{"compound": "F12HgSb2", "space_group": "P-1", "method": "r2SCAN+rVV10", "field gradient Vzz (Sb) [×10²¹ V/m²]": 4.48, "field gradient's asymmetry (Sb)": 0.23, "quadrupole coupling size (Sb) [MHz]": 58.9, "highest NQR line (Sb) [MHz]": 17.5}
{"compound": "Sc8Ge3SiTe4", "space_group": "R-3m", "method": "DFT (r2SCAN)", "mean Bader charge (Sc) [e]": 1.60, "mean Bader charge (Ge) [e]": -1.90, "mean Bader charge (Si) [e]": -1.93, "mean Bader charge (Te) [e]": -1.30}
{"compound": "CoGeTe", "space_group": "Pbca", "system": "(100) surface, ending in Ge over Te, from the bulk band edges", "method": "hybrid DFT (HSE06)", "surface ionization energy [eV]": 5.24}
{"compound": "Au2Ba3Pt", "space_group": "Cmmm", "method": "DFT (r2SCAN)", "states at the Fermi level per eV per atom of its element (Ba 5d)": 0.72, "states at the Fermi level per eV per atom of its element (Pt 5d)": 0.12, "states at the Fermi level per eV per atom of its element (Au 5d)": 0.036}
{"compound": "Pd3SnSr3", "space_group": "Cmcm", "system": "tin-119 Mössbauer spectra", "method": "DFT (r2SCAN)", "isomer shift against CaSnO3 or SnO2 (Sn) [mm/s]": 1.80, "quadrupole splitting (Sn) [mm/s]": 0.29, "field gradient Vzz (Sn) [×10²¹ V/m²]": -3.48, "field gradient's asymmetry (Sn)": 0.08}
{"compound": "Ge2Se", "space_group": "Cmcm", "method": "r2SCAN+D4", "barrier to sliding [meV/Å²]": 5.64, "barrier to sliding, at the harder gap if there are two [meV/Å²]": 5.64}
{"compound": "Mg2Tb Laves phase", "method": "DFT (r2SCAN)", "shear modulus [GPa]": 24, "Young's modulus [GPa]": 61}
{"compound": "ordered YMg0.2Zn0.8", "space_group": "P4/mmm", "method": "DFT (r2SCAN)", "elastic constant (C11) [GPa]": 91.2, "elastic constant (C12) [GPa]": 42.0, "elastic constant (C13) [GPa]": 46.9, "elastic constant (C33) [GPa]": 75.2, "elastic constant (C44) [GPa]": 49.5, "elastic constant (C66) [GPa]": 41.0}
{"compound": "Cu6Ga6Mg", "space_group": "Immm", "method": "DFT (r2SCAN)", "mean Bader basin volume (Mg) [Å³]": 6.4, "mean Bader basin volume (Cu) [Å³]": 13.3, "mean Bader basin volume (Ga) [Å³]": 16.1}
{"compound": "chalcopyrite CuBSe2", "space_group": "I-42d", "system": "+0.5% biaxial strain in the (001) plane", "method": "DFT (r2SCAN)", "lattice constant a [Å]": 5.313, "lattice constant c [Å]": 9.621, "density [g/cm³]": 5.681, "mean distance to the nearest neighbour [Å]": 2.166, "shortest distance from B to its first shell of neighbours [Å]": 2.092, "longest distance from B to its first shell of neighbours [Å]": 2.092}
{"compound": "K3Pr2YS6", "space_group": "C2/m", "method": "r2SCAN+rVV10", "mean Bader charge (K) [e]": 0.81, "mean Bader charge (Pr) [e]": 1.97, "mean Bader charge (Y) [e]": 2.04, "mean Bader charge (S) [e]": -1.40}
{"compound": "Ba2Cs2Nb2O10Ti", "space_group": "Cmcm", "method": "DFT (r2SCAN)", "calculated least direct gap [eV]": 2.84}
{"compound": "C12H18F12FeN6Sb2", "space_group": "R-3", "system": "iron-57 Mössbauer spectra", "method": "r2SCAN+rVV10", "isomer shift against α-iron (Fe) [mm/s]": 0.31, "quadrupole splitting (Fe) [mm/s]": 0.03, "field gradient Vzz (Fe) [×10²¹ V/m²]": 0.173, "field gradient's asymmetry (Fe)": 0.00}
{"compound": "Lu2Te3", "space_group": "Fddd", "method": "HSEsol", "energy of formation [eV per atom]": -1.56}
{"compound": "AsMgPSn", "space_group": "I212121", "system": "oxygen at the phosphorus position", "method": "hybrid DFT (HSE06)", "transition level above valence band (+1/0) [eV]": 0.63, "transition level below conduction band (+1/0) [eV]": 1.08, "transition level above valence band (0/-1) [eV]": 0.96, "transition level below conduction band (0/-1) [eV]": 0.75}
{"compound": "Au5HfMg4", "space_group": "P4/mmm", "method": "DFT (r2SCAN)", "unscreened plasma energy of free electrons [eV]": 6.70, "least unscreened plasma energy over polarisations [eV]": 5.91, "plasmonic quality −ε1/ε2 at 633 nm": 1.3, "sunlight absorbed by an opaque piece [%]": 21, "daylight through a 10 nm film [%]": 26, "width of hyperbolic range [eV]": 0.00}
{"compound": "Au2Ca3Pb", "space_group": "P4/mmm", "method": "DFT (r2SCAN)", "energy of formation [eV per atom]": -0.78}
{"compound": "CsI3Sn", "space_group": "Pnma", "method": "DFT (LDA)", "remark": "it relaxed far from the starting structure", "volume [Å³ per atom]": 42.4, "measured": "volume = 43.59 Å³/atom (300 K, diffraction)"}
{"compound": "Sn3Ge3Si4", "space_group": "R3m", "method": "PET-OMat-S (machine-learned potential)", "volume [Å³ per atom]": 25.8}
{"compound": "ordered Cd0.5Hg0.5S0.5Se0.5", "space_group": "P3m1", "method": "HSEsol", "volume [Å³ per atom]": 26.5}
{"compound": "C3H5LiO2", "space_group": "P21/c", "method": "r2SCAN+rVV10 and r2SCAN", "strongest Raman line [cm-1]": 3004, "strongest Raman line percent of area": 22, "strongest Raman line efficiency [×10⁻⁹ per cm per sr]": 82, "total Raman efficiency [×10⁻⁹ per cm per sr]": 370, "mean electronic permittivity": 2.27}
{"compound": "(1 1 0) FeTcTi2 surface", "space_group": "P4/mmm", "method": "DFT (r2SCAN)", "work function [eV]": 4.54}
{"compound": "Ba5OS4", "space_group": "I4", "method": "r2SCAN and r2SCAN+rVV10", "remark": "signs depend on the cell's orientation", "Pockels coefficient (r51) [pm/V]": 3.73, "Pockels coefficient (r33) [pm/V]": -1.99, "Pockels coefficient (r13) [pm/V]": 0.84, "Pockels coefficient (r41) [pm/V]": -0.11}
{"compound": "(20-21) C14 Be2V surface", "method": "DFT (r2SCAN)", "surface energy [J/m²]": 2.87}